1. Na₃AuPb₄ [P4̄2m, #111]: r2SCAN+rVV10 volume per atom 34 Å³/atom
2. RbInTiF6 [F-43m]: r2SCAN+U volume per atom 18 Å³/atom
3. RbNiFeAs₂ [I4̄m2, #119]: SevenNet-0 (machine-learned potential) volume per atom 21 Å³/atom
4. copper sulphate [C2/c, #15]: r2SCANh volume per atom 13 Å³/atom; vs lab value: CuSO4 (Pnma): volume 11.30 Å³/atom (diffraction)
5. K₃Na₂Mn₅O₁₀ [C2/m, #12]: r2SCAN+U+rVV10 volume per atom 12 Å³/atom
6. rutile MgF2 [P42/mnm]: PBE+D3(BJ) volume per atom 11 Å³/atom; vs lab value: volume 10.88 Å³/atom (diffraction)
7. antiperovskite Sc₃SnC: LDA volume per atom 17 Å³/atom
8. thallic arsenate [I4̄, #82]: HSE06 volume per atom 20 Å³/atom
9. KMoAsO₆ [Ima2, #46], spin polarization neglected: r²SCAN volume per atom 14 Å³/atom; vs lab value: KMoAsO6 (Pnma): volume 13.70 Å³/atom (293 K, diffraction)
10. Rb₂Hg₃Cl₄ [I4/mmm, #139]: r²SCAN volume per atom 34 Å³/atom
11. MoP2 [P6/mmm]: PET-OMat-S (machine-learned potential) volume per atom 14 Å³/atom
12. D022 NbAl3 [I4/mmm]: r²SCAN volume per atom 16 Å³/atom
13. ordered Hf₀.₅Ti₀.₅Ir₃ [P4/mmm, #123]: r²SCAN volume per atom 15 Å³/atom
14. MgCd3Ag4 [Im-3m]: PBEsol volume per atom 18 Å³/atom
15. SrCdSi [P6̄m2, #187]: PBE volume per atom 27 Å³/atom
16. Rb2KIrO6 [Fm-3m]: r²SCAN volume per atom 17 Å³/atom
17. NaMgAl(CN₂)F₄ [Pnma, #62]: r²SCAN volume per atom 12 Å³/atom
18. KIn4Cl5 [P-1]: r2SCAN+rVV10 volume per atom 30 Å³/atom
19. half-Heusler ScAuSn [F4̄3m, #216]: PBEsol volume per atom 22 Å³/atom; vs lab value: volume 22.04 Å³/atom (diffraction)
20. B3 beryllium telluride, uniaxially strained by -2% along [111]: PBEsol volume per atom 22 Å³/atom
21. MnFeCoNi [F4̄3m, #216]: r²SCAN volume per atom 12 Å³/atom
22. GaAl₃Sb₂As₂ [P4̄m2, #115]: WC volume per atom 26 Å³/atom
23. K₂Zn₂Te₃ [Amm2, #38]: r²SCAN volume per atom 39 Å³/atom
24. KAs3O4Cl2 [P1]: r2SCANh volume per atom 24 Å³/atom
25. palladium, (001) biaxial strain, ε = +1.5%: PET-OMat-S (machine-learned potential) volume per atom 15 Å³/atom; vs lab value: unstrained Pd (Fm-3m): volume 14.71 Å³/atom (diffraction)
26. aluminium nitride: r2SCAN+rVV10 volume per atom 10 Å³/atom; vs lab value: volume 10.43 Å³/atom (diffraction)
27. Nb₃BN [Cmcm, #63]: PBEsol volume per atom 12 Å³/atom
28. ScCoP [Pnma, #62]: PBEsol volume per atom 13 Å³/atom
29. antifluorite K2PtCl6 [Fm-3m]: HSEsol volume per atom 26 Å³/atom; vs lab value: volume 25.28 Å³/atom (120 K, diffraction)
30. ordered Ge₀.₇₅Si₀.₂₅ [P3m1, #156], (0001) biaxial strain, ε = -3%: r²SCAN volume per atom 21 Å³/atom
31. antifluorite disodium selenide, 2 GPa: MACE-MPA-0 (machine-learned potential) volume per atom 25 Å³/atom; vs lab value: Na2Se (Fm-3m) at ambient pressure: volume 26.31 Å³/atom (diffraction)
32. Ga₂(CN₂)₃ [R3̄c, #167]: r²SCAN volume per atom 11 Å³/atom